Computed values

Within r2SCAN+D3(BJ), ZnS2C2Se6F6 in R-3, no. 148 is found to have a volume of 19.5 Å^3/atom.
Experimentally, YTe (Fm-3m) has a volume of 28.30 Å³/atom (diffraction). YTe in P63/mmc, no. 194 was studied in PET-OMAD-S (machine-learned potential), where its volume equals 28.0 Å^3/atom.
CdAl4B7 in P-3m1, no. 164 was studied in r2SCAN, where its volume equals 9.9 Å^3/atom.
Ni2As in Fm-3m was studied in HSE06, where its volume equals 13.1 Å^3/atom.
Within r2SCAN, Ca2SbO2Se2 in C2/m is found to have a volume of 20.1 Å^3/atom.
Li3MoS3F3 in R3, no. 146 was studied in PBEsol, where its volume equals 14.9 Å^3/atom.
Measurements on unstrained ZnIn2Se4 (I-4) find a volume of 26.60 Å³/atom (diffraction). Within optB88-vdW+U, ZnIn2Se4 in P-42m, no. 111 (+2% biaxial strain in the (001) plane) is found to have a volume of 28.0 Å^3/atom.
SrAg3Al2 in P6/mmm, no. 191 was studied in HSE06, where its volume equals 21.0 Å^3/atom.
Ca3FeO6 in R-3, no. 148 was studied in r2SCANh, where its volume equals 13.1 Å^3/atom.
Na4IrO4 in I4/m, no. 87 was studied in r2SCAN, where its volume equals 13.2 Å^3/atom.
Y2Fe3Ga9 in Cmcm, no. 63 was studied in r2SCAN, where its volume equals 16.2 Å^3/atom.
Within rSCAN, VRu2Ga in Fm-3m is found to have a volume of 13.4 Å^3/atom.
ErY2CuO6 in P1, no. 1 was studied in r2SCAN, where its volume equals 12.7 Å^3/atom.
Within r2SCAN, La2Ni3RhGe4 in P-4m2, no. 115 is found to have a volume of 17.4 Å^3/atom.
Within SevenNet-0 (machine-learned potential), Mn2Co3Si in Cmmm, no. 65 is found to have a volume of 11.5 Å^3/atom.
Ba4RhAu2 in C2/m, no. 12 was studied in r2SCAN, where its volume equals 39.1 Å^3/atom.
Within PET-OMat-S (machine-learned potential), Cd4ZnHgSe5Te in Cm, no. 8 is found to have a volume of 30.0 Å^3/atom.
AlNb2Ru3 in P4/mmm, no. 123 was studied in PET-OMat-S (machine-learned potential), where its volume equals 15.3 Å^3/atom.
Within PBEsol, LaNiNb2O7Cl in P4/mmm, no. 123 (remark: doubtful) is found to have a volume of 14.3 Å^3/atom.
Experiment gives CsSn (I41/acd) a volume of 45.51 Å³/atom (295 K, diffraction). CsSn in I41/acd, no. 142 was studied in r2SCAN, where its volume equals 47.1 Å^3/atom.
In experiments on unstrained BaP2O4H4 (Ccce), the volume is 13.64 Å³/atom (296 K, diffraction). BaP2O4H4 in Ccce (+0.5% uniaxial strain along [001]) was studied in rev-vdW-DF2, where its volume equals 13.3 Å^3/atom.
Within r2SCAN, Ba2PdCu3Ge4 in P-4m2 is found to have a volume of 20.4 Å^3/atom.
Tl3CoCl6 in Cmc21, no. 36 was studied in r2SCAN+U+rVV10, where its volume equals 29.5 Å^3/atom.
Within PET-OMAD-S+D3(BJ) (machine-learned potential), LiCaN in Pnma, no. 62 is found to have a volume of 13.3 Å^3/atom.
Within PBEsol, Ti4Nb7Mo in I4/mmm is found to have a volume of 16.8 Å^3/atom.
Within PBEsol, AgSn in P4/nmm, no. 129 is found to have a volume of 21.2 Å^3/atom.
Within r2SCAN, SrCa2F6 in I4/mmm, no. 139 is found to have a volume of 14.3 Å^3/atom.
SnZr2S2Se4 in C2, no. 5 was studied in r2SCAN+rVV10, where its volume equals 25.4 Å^3/atom.
Within HSE06, TaRu2Al2Ge in I4/mmm, no. 139 is found to have a volume of 14.2 Å^3/atom.
Mn2HgSn in C2/m, no. 12 was studied in r2SCAN+rVV10, where its volume equals 18.6 Å^3/atom.
Ba3SiO in Imma, no. 74 was studied in PET-OMAD-S (machine-learned potential), where its volume equals 29.7 Å^3/atom.
Sc2AsS in I41/amd, no. 141 was studied in r2SCAN, where its volume equals 19.1 Å^3/atom.